Q: What volume of the conventional unit cell has been measured for SrAgIn (Imm2, Z = 4, X-ray diffraction)?
A: 335.7 Å³, or 27.97 Å³ per atom.